Simulation summary

RuIrTe4 in P2/m, monoclinic | r²SCAN | electric field gradient (EFG) Vzz at ruthenium nuclei -4.89 ×10²¹ V/m² | (Vxx − Vyy)/Vzz at the Ru site 0.81 | Ru quadrupolar coupling constant CQ (absolute value) 54.3 MHz | highest nuclear quadrupole resonance frequency of ruthenium 14.8 MHz
glassy O60Ga40, In incorporated on the Ga site, mean over sites | r²SCAN (remark: the same calculation in HSE06 failed its lab check; a learned potential made the glass; only 2 of 6 sites gave a value) | (0/-1) defect level above the top of the valence band 3.65 eV | (-1/-2) defect level above the top of the valence band 2.43 eV
Sr2VMoO6 in P4/mmm, tetragonal | r2SCAN+U | volume per atom 12.2 A^3/atom
Sc3Ni2Rh in P4/mmm | r²SCAN | imaginary part of the interband dielectric function at 0.5 eV 50 | imaginary part of the interband dielectric function at 0.75 eV 50 | imaginary part of the interband dielectric function at 1 eV 19 | imaginary part of the interband dielectric function at 1.25 eV 13 | imaginary part of the interband dielectric function at 1.5 eV 10 | imaginary part of the interband dielectric function at 2 eV 7.1
PbLu2O4 in Cmcm, orthorhombic | HSE | enthalpy of formation -2.80 eV/atom
gillespite-type SrCrSi4O10 | r2SCAN+U | volume per atom 13.6 A^3/atom [measured: volume 13.50 Å³/atom (diffraction)]
HgBeTe2 in I-42d, tetragonal, carriers: both | HSE06 with spin-orbit coupling where it matters | electron effective mass m* 0.19 m₀
zinc-blende BN, interstitial Ru diffusion, q = +1, unpaired electrons: 1 | RPA+ on r2SCAN's orbitals (remark: this method missed its lab check) | migration barrier in all three dimensions 2.06 eV
Ca2(Se2O5)(SeO3) in P-1, triclinic, H interstitial | r2SCAN with HSE06 band edges | no-phonon line energy for hole trapping by the defect in charge state -1 2.99 eV | E_rel (h⁺ capture at q = -1) 1.09 eV | mean phonon energy of the q → q + 1 hole-capture transition with q = -1 59 meV | classical NMP hole-capture barrier (initial charge state -1) 0.84 eV | luminescence band maximum for radiative capture of a hole by the defect with charge -1 1.91 eV | free-to-bound emission linewidth at 300 K (hole capture in charge state -1) 0.66 eV
KNi2S3 in R-3m | r2SCAN shifted to the HSE06 gap | computed absorption onset energy minus bandgap 0.05 eV | direct absorption onset at α = 10 μm⁻¹ 1.83 eV | direct optical absorption coefficient α at λ = 589 nm 25 per μm | ideal solar cell efficiency for a 0.5 μm thick absorber with direct absorption only 30.3 %
Hg3TiS2F6 in P-3m1, trigonal | r2SCAN+U+rVV10 | enthalpy of formation -2.04 eV/atom
α-CsCl in Pm-3m, cubic | optB88-vdW | compression modulus 20 GPa [measured: bulk modulus 18.3 GPa (single crystal, 293 K, from single-crystal elastic constants)]
RbDyO2 in R-3m, rhombohedral, Zr incorporated on the Dy sublattice | r2SCAN with HSE06 band edges (remark: further charges may be stable) | free-to-bound emission linewidth at 300 K (hole capture in charge state 0) 0.62 eV
Li4GaRh3O8 in R-3m, rhombohedral | r²SCAN | splitting of the top two valence bands 0.12 eV
crystalline Ti3AlC4 on amorphous ZrO2 with 4.5 O/nm² between them | r²SCAN (remark: a learned potential made the glass; this method failed its lab check) | eWF 3.770 eV
Al6As5Sb in P3m1, trigonal | GGA-PBEsol | lowest optical phonon frequency at Γ (imaginary shown as negative) 37.53 1/cm
Au2GaAlSe4 in I-4, tetragonal | HSE | computed band gap 0.73 eV
hcp Ar in P6_3/mmc, hexagonal | r2SCAN+D3(BJ) (remark: doubtful) | harmonic mean of the directional hole effective masses 3.019 m₀
orthorhombic perovskite KNbO3, Br incorporated on the O sublattice (6-fold site), 1 in 18 | vdW-DF3-opt1 | computed widest gap in the density of states around EF 1.682 eV | computed energy gap between occupied and unoccupied states 0.000 eV
CsTlZnF4 in P21/m | r²SCAN | electron m* (∥ b) 0.45 m₀ | electron mass 2° off the a-axis 0.54 m₀ | effective electron mass at 2° to the ab-plane normal 8.7 m₀
CaMgIn in I4/mmm | GGA-PBEsol | lowest optical phonon frequency at Γ (imaginary shown as negative) 65.07 1/cm
LaSiBO5 in P3121 | r²SCAN | average atomic basin volume of lanthanum from Bader analysis 17.9 Å^3 | average atomic basin volume of silicon from Bader analysis 2.8 Å^3 | average atomic basin volume of boron from Bader analysis 1.1 Å^3 | average atomic basin volume of oxygen from Bader analysis 14.0 Å^3
cubic CoSi(111) grown on tetragonal TiH2(101) | r2SCAN+rVV10 | work of separation W_sep 3.21 J/m² | shortest nearest-neighbor distance across the interface 1.62 Å | contact potential difference 0.764 eV
Pd4PtAu5 in P-1, triclinic | r²SCAN | mean Bader charge on palladium atoms 0.09 e | mean Bader charge on platinum atoms -0.14 e | mean Bader charge on gold atoms -0.04 e